Simulation summary

formula, symmetry, system, theory, remark, result, expt.
tetragonal AlPt₁₂Mo₃, P4/mmm, -, PET-OMat-S (machine-learned potential), without LO-TO splitting, highest-frequency Γ mode without LO–TO splitting 233 cm^-1, -
P42/mnm SnO2(100) on P2/c ZnWO4(010), -, -, r2SCAN+rVV10, -, work of interfacial separation 0.634 J m⁻²; shortest interatomic distance across the interface 1.96 Å; potential step due to the interface dipole 0.977 eV, -
monoclinic Bi₂Ba₂O₂Se₃, C2/m, 600 K, r2SCAN+rVV10, -, 50% thermal conductivity accumulation frequency 38 cm^-1; 90% thermal conductivity accumulation frequency 296 cm^-1, -
rhombohedral W₂Zn₂SrBa₃O₁₂, R3m, "point defect V(Ba), 3a position with (x, y, z) = (0, 0, 0.25)", r2SCAN with HSE06 band edges, -, ZPL of the conduction-band-to-defect transition (initial charge state +2) 3.05 eV, -
orthorhombic Rh₄NiY₂B₄, Fmmm, -, r2SCAN meta-GGA, -, "number of electrons in occupied 2p states per B atom 2.5; boron 2p band centre (filled states only, Fermi level at zero) -4.31 eV", -
tetragonal Al₄Ni₁₅V, P4/mmm, -, r2SCAN + spin-orbit coupling, -, net spin magnetization 0.15 T, -
Na3NpF7, Cm, -, r2SCAN+U, -, minimum Np–F interatomic distance 2.18 Å; minimum Na–F interatomic distance 2.26 Å, -
apatite-type Mn₃Ba₅O₁₂F, -, "(101̄1) surface plane, top layer half a layer of O, then Ba, half a layer of O and O", r2SCAN+U, -, γ_surf 0.57 J m⁻², -
chalcopyrite SnMgP₂, -, -, DD-RSH-CAM, -, calculated band gap 2.13 eV, -
tetragonal InAgSiSe₄, I4̄, -, r2SCAN+rVV10 and r2SCAN, -, phonon frequency ω of the mode with the highest Raman intensity 134 cm^-1; strongest Raman peak area as % of total spectral area 33; absolute Raman efficiency of the dominant peak 3000 ×10⁻⁹ per cm per sr; Raman efficiency (total) 8900 ×10⁻⁹ per cm per sr; directionally averaged high-frequency permittivity 7.10, -
"P3221 SiO2(10-10) on P63mc AlN(10-10), fit 2", -, -, r2SCAN+rVV10, -, shortest interatomic distance across the interface 1.73 Å, -
Hf2TaAlC4, Pmmm, -, GGA-PBEsol, -, lowest q = 0 optical phonon frequency ν_opt (minus sign if imaginary) 71.97 cm^-1; EPC constant λ 0.288; mean free path of electrons at room temperature 11.90 nm, -
monoclinic ULiF₄, C2/c, -, HSE06 hybrid DFT, -, largest magnitude of the magnetisation integrated over one U-centred atomic sphere 2.53 μB, -
orthorhombic ZnSr₅P₄, Cmcm, spin-paired calculation, r2SCAN meta-GGA, -, formation enthalpy -1.17 eV atom⁻¹, -
orthorhombic RhSbS₃, Pnma, point defect Te(Sb), r2SCAN with HSE06 band edges, further charges may be stable, no-phonon line energy for hole trapping by the defect in charge state -1 0.66 eV; lattice relaxation energy for hole capture by the -1 charge state 0.30 eV; avg. phonon energy (h⁺ capture at q = -1) 17 meV; lower bound to the Huang-Rhys S factor for hole capture at a centre in charge state -1 17.7; classical barrier for nonradiative hole capture in charge state -1 0.11 eV; peak emission energy Eem for hole capture at charge -1 (if radiative) 0.36 eV, -
trigonal PtK₂C₂, P3̄m1, -, r2SCAN shifted to the HSE06 gap, -, n(0) 2.55; electronic part of the relative permittivity (εel) 6.52; 589 nm refractive index 2.75; static electronic birefringence 1.554; birefringence (λ = 589 nm) 2.062; direct absorption edge (α = 1 μm⁻¹) 1.66 eV, -
tetragonal FeMoNb₂, P4/mmm, -, r2SCAN meta-GGA, -, unscreened Drude plasma frequency ħω_p 6.00 eV; lowest bulk plasmon energy 11.96 eV; opaque-surface solar absorptance α_sol 37 %; luminous transmittance of a 10 nm thick film 14 %; bandwidth of hyperbolic dispersion 0.00 eV; average interband ε₂ between 800 and 2500 nm 40, -
monoclinic Cu₂Se, P2₁/c, -, r2SCAN+rVV10, -, formation enthalpy -0.12 eV atom⁻¹, "formation enthalpy = -65.7 kJ/mol, or -0.227 eV/atom (powder, 298.15 K, EMF)"
tetragonal Zn₂K₄Cs₂O₅, P4₂/mnm, spin-paired calculation, r2SCAN+rVV10, -, K0 42 GPa, -
tetragonal NpCsO₄, P4/mmm, -, r2SCAN shifted to the HSE06 gap + spin-orbit coupling, -, calculated offset of the absorption onset above the band gap 0.50 eV; direct absorption edge (α = 10 μm⁻¹) 2.79 eV; direct absorption coefficient at 589 nm 0.00 per μm; η_max of an ideal 0.5 μm thick solar cell (direct transitions only) 11.4 %, -
triclinic C₁₂H₁₈Fe₃N₄O₁₈, P1̄, -, r2SCAN+U+rVV10, -, "number of electrons in occupied 2p states per N atom 3.4; nitrogen 2p band centre (filled states only, valence band top at zero) -5.33 eV; number of electrons in occupied 1s states per H atom 0.4; hydrogen 1s band centre (filled states only, valence band top at zero) -8.52 eV; number of electrons in occupied 3d states per Fe atom 6.1; iron 3d band centre (filled states only, valence band top at zero) -3.35 eV", -
rhombohedral As₃Se₂, R3̄m, -, r2SCAN+rVV10, -, absorption cross section per unit volume of a small sphere in water from 400 to 700 nm 6.2 μm²/μm³; absorption cross section per unit volume of a small sphere in water from 700 to 1350 nm 6.3 μm²/μm³, -
orthorhombic ZnAuZrHf, Amm2, -, r2SCAN meta-GGA, -, magnitude of e²qQ/h at the Zr site 25.5 MHz; highest NQR transition frequency for Zr 7.41 MHz; Vzz(Zn) 6.66 ×10²¹ V/m²; asymmetry parameter of the electric field gradient at Zn 0.04; magnitude of e²qQ/h at the Zn site 19.7 MHz; highest NQR transition frequency for Zn 5.89 MHz, -
orthorhombic Zn₃AuNi₄, Pmma, -, r2SCAN meta-GGA, -, DOS(EF) 0.45 per eV per atom, -
triclinic Au₂BaSiSe₃S, P1, -, r2SCAN + spin-orbit coupling, "The undoped crystal's own electrons and holes change the coefficient by 10 μV/K or more up to 10¹⁸ per cm³ at 900 K, and the second set's often at heavier doping and lower temperature too. Those values hang on the gap, and on giving electrons and holes the same relaxation time. r2SCAN usually makes a gap too narrow. HSE06 gives these bands a gap of 1.41 eV", thermoelectric power of the undoped crystal at 600 K -200 μV/K; thermoelectric power of the undoped crystal at 900 K -147 μV/K, -
monoclinic Zr₃In₂Te₆, C2/m, -, r2SCAN+rVV10, -, ρ_calc 6.23 g/cm³; decomposition energy (negative if stable) 54 meV per atom; atomisation energy per atom 4.29 eV atom⁻¹; DOS at EF 0.45 per eV per atom, -
tetragonal Y₂CaGe₂, P4/mbm, -, HSE06 hybrid DFT, -, calculated band gap 0.00 eV, -
CaAl2I8, C2/m, -, r2SCAN+rVV10, -, convex hull distance ΔE_hull 10 meV per atom; atomisation energy per atom 2.98 eV atom⁻¹; ρ_calc 4.01 g/cm³; formation energy E_f calculated with spin–orbit coupling (SOC) -1.026 eV atom⁻¹, -
beta-CdP2, P43212, -, r2SCAN+rVV10, -, magnetic moment per atom 0.00 Bohr magnetons per atom, -
DyScRu4Si2C2, Amm2, -, GGA-PBEsol, -, formation enthalpy -0.59 eV atom⁻¹, -
Ca4MgGa2, R-3m, -, r2SCAN meta-GGA, -, imaginary part of the interband dielectric function at 0.5 eV 44; imaginary part of the interband dielectric function at 0.75 eV 34; imaginary part of the interband dielectric function at 1 eV 32; imaginary part of the interband dielectric function at 1.25 eV 16; imaginary part of the interband dielectric function at 1.5 eV 15; imaginary part of the interband dielectric function at 2 eV 12, -
Y3Sc3CuTe2, P-62m, -, r2SCAN meta-GGA, -, minimum Sc–Cu interatomic distance 2.73 Å; minimum Y–Cu interatomic distance 3.13 Å; minimum Sc–Te interatomic distance 3.14 Å, -